Calculated properties

According to r²SCAN+rVV10, amorphous Sb28Te72 (remark: a learned potential made the glass; this method failed its lab check; its conductivities tend to be low) has a κ_AF(300 K) of 0.158 W m-1 K-1 and a thermal diffusivity a (T = 300 K) of 0.139 mm²/s.
According to MS0, MgBeGe₂P₄ (I-4) ((110) in-plane biaxial strain of +2%, no out-of-plane cell relaxation) has a theoretical E_g^dir of 1.827 eV.
According to r²SCANh, BaGa₂As₂ (P2/m) has a theoretical direct band gap of 0.65 eV, a calculated density of 5.47 g/cm3 and a decomposition energy (negative if stable) of 23 meV per atom. In the lab, BaGa2As2 (phase not stated) shows a density of 5.53 g/cm³ (200 K, calculated from X-ray cell).
According to r²SCANh, B1 magnesia has a V/N of 9.2 Å³ per atom. Experimentally, MgO (Fm-3m) has a volume of 9.35 Å³/atom (300 K, diffraction).
According to r2SCAN, double perovskite NaCa₂IO₆ (evaluated at temperature T = 300 K) has a lattice component of thermal conductivity (κ_l) of 2.6 W m-1 K-1, a k_L (no isotope scattering) of 2.6 W m-1 K-1, a lattice thermal conductivity at a crystallite size of 100 nm of 2.1 W m-1 K-1, a lattice component of thermal diffusivity of 1.0 mm²/s, a volumetric heat capacity at constant volume of 2.51 MJ/(m³ K) and a heat-capacity-weighted anharmonic phonon linewidth as a percentage of frequency of 3.2.
According to r2SCAN, YZrNi₄Ga₂ (P-6m2) has a resistivity–mean free path product along the worst axis of 19.4 ×10⁻¹⁶ Ω m².
According to r2SCAN, CoPt₄Be (P4/mmm) has a bandgap calculated with spin–orbit coupling (SOC) of 0.00 eV.
According to rev-vdW-DF2, 1T-niobium disulphide (P-3m1) has a D(E) averaged from about 0.2 eV below to about 0.2 eV above E_F of 0.576 states/eV per atom and an average Fermi velocity of 4.588 10⁵ m/s.
According to r²SCAN+U, cobalt monoxide (Ama2) has an E_f of -1.08 eV per atom. As measured, CoO (Fm-3m) has a formation enthalpy of -237.9 kJ/mol.
At the r²SCAN+SOC level, electrons in the conduction band of Y₃Ag₃TeS₈ (R-3m) shows a 900 K Seebeck coefficient when doped to 1e+18 carriers per cubic centimeter of -656 μV/K, a 900 K Seebeck coefficient when doped to 1e+19 carriers per cubic centimeter of -458 μV/K, a 900 K Seebeck coefficient when doped to 1e+20 carriers per cubic centimeter of -261 μV/K and a 900 K Seebeck coefficient when doped to 1e+21 carriers per cubic centimeter of -74 μV/K.
At the r2SCAN level, BaIn₂O₄ (P6₃22) shows a mean electronic dielectric constant ε_∞ of 3.700 and a directionally averaged long-wavelength refractive index of 1.923.
At the r2SCAN level, Sc3Mg2Rh (Cmmm) shows an average volume of scandium atoms by Bader partitioning of 14.5 Å3, an average volume of magnesium atoms by Bader partitioning of 21.4 Å3 and an average volume of rhodium atoms by Bader partitioning of 38.3 Å3.
According to r²SCAN+rVV10, CmAs₂₃Te₁₂Se₂₄ (Cm) (remark: the magnetic order is undecided) has a largest site-resolved magnetic moment of 6.70 μ_B, a magnetization of 0.05 T and an energy gain of the FM state over the most stable alternative spin configuration of 0.0 meV per magnetic atom.
According to r2SCAN, Ba₃Ir₂H₁₂ (P-3m1) has an elastic shear modulus of 16.6 GPa, a Young's modulus E of 43.2 GPa, a Poisson's ratio (μ) of 0.30, a calculated density of 5.81 g/cm3, a bulk modulus of elasticity of 36.6 GPa and a universal anisotropy index A^U of 0.52.
At the PBEsol level, FeCo2AlC (P4/mmm) (-2% biaxial strain in the (100) plane) (remark: without LO-TO splitting) shows a top zone-centre optical mode of 782 cm⁻¹.
At the HSE06+SOC level, the junction between GaP and Zn₀.₈₁₂₅Hg₀.₁₈₇₅S, coherently strained to (110)-oriented GaP shows a valence band offset (GaP relative to Zn0.8125Hg0.1875S) of 0.751 eV, a theoretical energy gap of GaP of 2.22 eV and a theoretical energy gap of Zn0.8125Hg0.1875S of 2.55 eV.